Computed values

| Formula | Space group | Case | observed | Method | Remark | Result |
|---|---|---|---|---|---|---|
| thallium erbium sulfide TlErS₂ | R3̄m | (101̄10) surface plane, terminated by S over TlEr, from the bulk band edges | - | r2SCAN+rVV10 | 4f levels left out | surface electron affinity (EA) 3.18 eV |
| Co₃O₁₆P₄ | P2₁/c | - | - | r2SCAN+U | - | electron band mass 13.00 m0 |
| O₃SiSr | Pm3̄m | (001) in-plane biaxial strain of -1% | - | r2SCAN | - | calculated minimum direct band gap 4.557 eV |
| AgB₂HfO₆ | C2/c | - | - | r2SCAN | - | E_above_hull 95 meV/atom; cohesion energy 6.24 eV per atom; mass density 6.12 g/cm3; ΔEf with SOC -2.377 eV per atom |
| Ca-Ag-Zn compound Ca₃Ag₂Zn | Cmmm | - | - | PET-OMat-S (machine-learned potential) | - | ΔHf -0.29 eV per atom |
| titanium vanadium carbide Ti₂VC₂ | R3̄m | - | - | PET-OMat-S (machine-learned potential) | - | ΔHf -0.66 eV per atom |
| Ti-W compound TiW₂ | I4/mmm | (100) surface plane, 11.0 Å thick | - | r2SCAN | - | average nearest-neighbour interatomic distance 2.643 Å; slab thickness between the outermost nuclei 9.601 Å; minimum nearest-neighbour distance 2.500 Å |
| La-Pt-Cu compound LaPt₂Cu₃ | Cmmm | (110) surface plane, terminated by Cu over PtCu | - | r2SCAN | - | work function Φ 4.65 eV |
| AtTe₂Tl₅ | I4/mcm | - | - | r2SCAN+rVV10 | - | E_above_hull 0.0 meV/atom; mass density 8.85 g/cm3; ΔEf with SOC -0.343 eV per atom |
| silver mercury indium selenide AgHg₂InSe₄ | I4̄2m | (001) in-plane biaxial strain of -2% | - | r2SCAN | - | minimum optical phonon frequency ω_min at the Γ point (imaginary modes negative) 18.09 1/cm |
| GaIn₂SSe₂ | P3m1 | - | - | r2SCAN+D3(BJ) | - | ΔHf -0.68 eV per atom |
| CdZn2As2 | R-3m | - | - | rev-vdW-DF2 | - | electronic density of states near the Fermi level (within about 0.2 eV) 0.373 states/eV per atom |
| manganese zirconium titanium selenide Mn₄ZrTiSe₈ | P1̄ | - | - | r2SCAN | - | V/N 21.9 Å^3/atom |
| cubic diamond (C) | - | - | band gap = 5.5 eV (diamond, 300 K) | HSE06 | - | calculated energy band gap 5.33 eV |
| zirconium copper germanide ZrCu₂Ge₂ | I4/mmm | - | - | PBEsol | - | electronic density of states near the Fermi level (within about 0.2 eV) 0.335 states/eV per atom; G_VRH 42.24 GPa; isotropic Young's modulus in the Voigt–Reuss–Hill (VRH) scheme 115.0 GPa; elastic constant C11 197.2 GPa; elastic constant C12 106.1 GPa; elastic constant C13 108.4 GPa |
| C3H5ClN4O4 | P21/c | - | volume = 10.99 Å³/atom (150 K, diffraction) | r2SCAN+rVV10 | - | V/N 10.4 Å^3/atom |